N12 gives TiPtAg (space group P4/nmm) a heat of formation of -0.48 eV/atom.
LAK predicts that Ba3InO (space group Pm-3m) has a heat of formation of -1.40 eV/atom.
RPA@r2SCAN gives WC-type tantalum monocarbide (space group P-6m2) a heat of formation of -0.28 eV/atom. In the lab, TaC (cubic, Fm-3m) shows a formation enthalpy of -142.7 kJ/mol (298 K).
r2SCAN+rVV10 gives HfW<sub>3</sub>Cl<sub>10</sub> (space group R-3) a heat of formation of -1.35 eV/atom.
DFT (r2SCAN) predicts that Hf2ZnGa (space group P4/mmm) has a heat of formation of -0.34 eV/atom.
DFT (r2SCAN) predicts that Ca<sub>2</sub>Ni<sub>2</sub>Zn<sub>15</sub> (space group R-3m) has a heat of formation of -0.20 eV/atom.
HSE06+D3 gives c-boron arsenide a heat of formation of -0.14 eV/atom.
r2SCAN+rVV10 gives Sr3Th2ZrP6 (space group C2/m) a heat of formation of -1.54 eV/atom.
TPSS predicts that HfTi2Pt4Sb4 (space group Ama2) (remark: doubtful: it includes the strain energy of another functional's geometry) has a heat of formation of -0.71 eV/atom.
hybrid DFT (HSE06) gives IrPtAl2 (space group Cmme) (remark: doubtful: it includes the strain energy of another functional's geometry) a heat of formation of -1.02 eV/atom.
DFT (r2SCAN) gives Sr<sub>3</sub>PdPt<sub>8</sub> (space group R-3m) a heat of formation of -0.74 eV/atom.
DFT (LDA) predicts that Na<sub>4</sub>CuP<sub>2</sub> (space group R-3m) (remark: doubtful: it includes the strain energy of another functional's geometry) has a heat of formation of -0.27 eV/atom.
WC predicts that stannite Cu<sub>2</sub>HgSnSe<sub>4</sub> (space group I-42m) (remark: doubtful: it includes the strain energy of another functional's geometry) has a heat of formation of -0.25 eV/atom.
optPBE-vdW predicts that Rb2Sc2Bi2Te (space group I4/mmm) has a heat of formation of -0.65 eV/atom.
DFT (r2SCAN) gives LaPd<sub>2</sub>Au<sub>3</sub> (space group Imm2) a heat of formation of -0.69 eV/atom.
vdW-DF gives Pb3HgS4 (space group P4/mmm) a heat of formation of -0.63 eV/atom.
DFT (r2SCAN) predicts that TiV<sub>4</sub>C<sub>5</sub> (space group R-3m) has a heat of formation of -0.63 eV/atom.
r2SCAN+rVV10 predicts that C<sub>12</sub>H<sub>34</sub>Cl<sub>2</sub>N<sub>2</sub>O<sub>2</sub> (space group P-1) has a heat of formation of -0.33 eV/atom.
DFT (r2SCAN) gives Sc<sub>4</sub>O<sub>4</sub>SeS<sub>2</sub> (space group Pc) a heat of formation of -2.95 eV/atom.
DFT (r2SCAN) gives TcNi (space group P4/mmm) a heat of formation of 0.05 eV/atom.
r2SCAN+U gives GdCu(SeO<sub>3</sub>)<sub>2</sub>Cl (space group P-1) a heat of formation of -1.64 eV/atom.
HSEsol gives olivine-type Mg<sub>2</sub>GeSe<sub>4</sub> a heat of formation of -0.98 eV/atom.
r2SCAN+rVV10 gives YPt<sub>2</sub>Sn (space group P6<sub>3</sub>/mmc) (remark: doubtful: it includes the strain energy of another functional's geometry) a heat of formation of -1.12 eV/atom.
r2SCAN+rVV10 predicts that BaBi<sub>2</sub>W<sub>2</sub>Mo<sub>2</sub>O<sub>16</sub> (space group C2/c) (ISPIN = 1) has a heat of formation of -2.23 eV/atom.
SCAN predicts that ordered Hf<sub>0.5</sub>Zr<sub>0.25</sub>Ti<sub>0.25</sub>N (space group P3m1) (remark: doubtful: it includes the strain energy of another functional's geometry) has a heat of formation of -1.90 eV/atom.
DFT (r2SCAN) gives Rb<sub>2</sub>PaF<sub>6</sub> (space group P4<sub>2</sub>/mnm) a heat of formation of -3.65 eV/atom.
PET-MAD (a learned potential that was trained on r2SCAN), at its own relaxed structure and not DFT's predicts that B2 YCu has a heat of formation of -0.23 eV/atom. Experimentally, it has a formation enthalpy of -39 kJ/mol, or -0.2 eV/atom.
r2SCAN+rVV10 predicts that TeSeO (space group P-1) has a heat of formation of -0.55 eV/atom.
DFT (r2SCAN) predicts that TiNiSi-type MnNiGe has a heat of formation of -0.32 eV/atom.
DFT (r2SCAN) gives lithium niobate-type magnesium metatitanate a heat of formation of -3.22 eV/atom. As measured, MgTiO3 (geikielite, R-3) has a formation enthalpy of -375.8 kcal/mol.
DFT (r2SCAN) gives β′-NbRu a heat of formation of -0.21 eV/atom.
r2SCAN+D4 predicts that ZrCl4 (space group P2/c) has a heat of formation of -2.16 eV/atom. In experiments on it, the formation enthalpy is -982 kJ/mol (298 K).